DFT results

the hafnium oxide (101) [P42/nmc]/cadmium telluride (110) [F-43m] interface was studied in r2SCAN+rVV10 with HSE06 band edges, where its valence offset (film less substrate) equals -3.26 eV and its conduction offset (film less substrate) equals 1.75 eV.
C18H30O2 in P-1 was studied in r2SCAN+rVV10, where its mean Bader charge (C) equals 0.11 e, its mean Bader charge (H) equals 0.01 e and its mean Bader charge (O) equals -1.16 e.
NaCa2InF8 in Pmmm was studied in DFT-r2SCAN, where its formation energy equals -3.54 eV/atom.
trigonal Ga1 I1 O6 Sn1 in #149 was studied in BLYP, where its lowest optical phonon at the zone centre (negative if imaginary) equals 59.19 cm⁻¹.
tetragonal Be1 Cd1 Ge2 P4 in #82 was studied in DFT-r2SCAN, where its electron mass (in the ab plane) equals 0.28 m_e and its electron mass (along c) equals 0.39 m_e.
Within MACE-MPA-0 (machine-learned potential), orthorhombic Ge1 Sc4 Te3 in #65 (P2/m site ordering) is found to have a volume of 24.7 Å³/atom.
SrCrP2O7 in P21/c was studied in r2SCAN+U, where its magnetic moment equals 0.00 μB/atom.
Ba2CuCoN2 in Fmmm was studied in DFT-r2SCAN, where its volume equals 20.4 Å³/atom.
Within DFT-HSE06, trigonal Cl6 Cs1 In1 Pb1 in #149 is found to have a formation energy of -1.45 eV/atom.
Within DFT-r2SCAN, trigonal Al2 Cu1 Si3 Th2 in #156 is found to have a volume of 20.6 Å³/atom.
Within DFT-r2SCAN, LaAgIn5 in P4/mmm is found to have a shear modulus of 23.5 GPa, a Young's modulus of 61.9 GPa, a Poisson ratio of 0.32, a density of 7.53 g/cm³, a hydrostatic bulk modulus of 55.8 GPa and a universal anisotropy index of 0.24.
The (02-21) surface of V2Ru3Be in P-3m1 was studied in DFT-r2SCAN, where its surface energy equals 3.29 J/m2.
orthorhombic Ge1 Hf2 O8 Si1 in #51 was studied in DFT-r2SCAN, where its formation energy equals -3.00 eV/atom.
tetragonal P1 Ru2 Si1 in #123 was studied in DFT-r2SCAN, where its resistivity times mean free path, ρλ (along c) equals 11.49 10⁻¹⁶ Ω m².
W2Nb2S4TeSe3 in Pm was studied in OFR2, where its density of states within about 0.4 eV of the Fermi level equals 0.382 states/eV per atom.
Negative charge carriers (e⁻) in orthorhombic thallous bromide (TlBr) in #63 was studied in r2SCAN + spin-orbit coupling, where its Seebeck coefficient at 600 K (doping 1e+18 per cm³) equals -543 μV/K, its Seebeck coefficient at 600 K (doping 1e+19 per cm³) equals -347 μV/K, its Seebeck coefficient at 600 K (doping 1e+20 per cm³) equals -171 μV/K and its Seebeck coefficient at 600 K (doping 1e+21 per cm³) equals -53 μV/K.
orthorhombic Cu2 Mg1 Pt3 in #65 was studied in DFT-r2SCAN, where its field gradient Vzz (Mg) equals -0.86 ×10²¹ V/m², its field gradient's asymmetry (Mg) equals 0.29, its quadrupole coupling size (Mg) equals 4.15 MHz and its highest NQR line (Mg) equals 1.22 MHz.
Within DFT-r2SCAN, monoclinic Ca2 F8 Ru1 in #12 is found to have a largest spin moment within a sphere of 1.13 μB.
tetragonal Re1 Sc2 Si2 in #127 was studied in DFT-r2SCAN, where its absorption of a small sphere in water (400 to 700 nm) equals 14 μm²/μm³ and its absorption of a small sphere in water (700 to 1350 nm) equals 5.0 μm²/μm³.
CsC4O3N2H4I in P-1 was studied in DFT-r2SCAN, where its volume equals 15.8 Å³/atom. As measured, it has a volume of 15.54 Å³/atom (293 K, diffraction).
LaRhSn in C2/m was studied in DFT-r2SCAN, where its calculated band gap equals 0.00 eV. In the lab, LaRhSn (P-62m) shows a band gap of 0 eV (a metal, no gap).
Within DFT-r2SCAN, tetragonal Hf1 Sn1 Zn2(221) surface in #123 is found to have a surface energy of 1.12 J/m2.
Negative charge carriers (e⁻) in triclinic Ag1 As1 Rb2 S4 in #2 was studied in r2SCAN + spin-orbit coupling, where its highest power factor over relaxation time (with a coefficient of at least 100 microvolt per K, 300 K) equals 4.1 ×10¹⁰ W/(m K² s).
Within AM05, monoclinic C2 Si3 in #8 is found to have a density of states within about 0.4 eV of the Fermi level of 0.217 states/eV per atom.